First-principles data

| Crystal | Symmetry | System | Theory | Remark | E_f [eV/atom] | measured |
|---|---|---|---|---|---|---|
| Y5Si0.75Ga2.25 | No. 193 | random-alloy phase | r2SCAN | - | -0.65 | - |
| Zn5CaS4Se2 | No. 156 | - | r2SCAN+rVV10 | doubtful: it includes the strain energy of another functional's geometry | -1.06 | - |
| GdAgGe | P-62m | - | revPBE | - | -0.63 | - |
| TiZr2ScN4 | No. 10 | - | r2SCAN | - | -1.98 | - |
| NiZr3O | No. 63 | - | r2SCAN | - | -1.40 | - |
| Mg2AsP3 | No. 5 | - | PBEsol | - | -0.35 | - |
| Ga3Cu2La | No. 191 | - | r2SCAN | - | -0.47 | - |
| In3ZnAsTe4 | No. 1 | - | PBEsol | - | -0.29 | - |
| In4YSr | No. 119 | - | SevenNet-0 (machine-learned potential) | - | -0.34 | - |
| NiCoMo2 | No. 47 | - | r2SCAN | - | 0.08 | - |
| NbTiO4 | No. 14 | - | r2SCAN+U | - | -3.10 | - |
| WTi | No. 11 | - | r2SCAN | - | 0.01 | - |
| Cd3BeS4 | No. 121 | - | PET-OMAD-S (machine-learned potential) | - | -0.73 | - |
| Zr2Ge3 | No. 43 | - | r2SCAN | - | -0.61 | - |
| CoSc3 | No. 63 | - | r2SCAN | - | -0.12 | - |
| SnHgAg2Se2Te2 | No. 42 | - | LDA | doubtful: it includes the strain energy of another functional's geometry | -0.10 | - |
| RhSrSb | No. 194 | - | PBEsol | - | -0.66 | - |
| Pt3Ir6Ti7N3 | No. 221 | - | r2SCAN | - | -0.98 | - |
| NbCu6O8 | No. 97 | - | r2SCAN | - | -1.12 | - |
| ZrSn4S2Se8 | Cm | sheet, 1 layer | HSE06+D3(BJ) | doubtful: it includes the strain energy of another functional's geometry | -0.53 | - |
| hafnium titanate (HfTiO4) | No. 13 | treated as non-magnetic | r2SCAN | - | -3.54 | HfTiO4 (orthorhombic alpha-PbO2 type, disordered, Pbcn): formation enthalpy -2034 kJ/mol (powder, 298 K, oxide-melt solution calorimetry with tabulated oxide enthalpies) |
| LuSeH | No. 187 | - | LDA | - | -1.51 | - |
| HfCo3Si2 | Pmmn | - | r2SCAN | - | -0.57 | - |
| CaMg2AsSb | P3m1 | - | r2SCAN | - | -0.99 | - |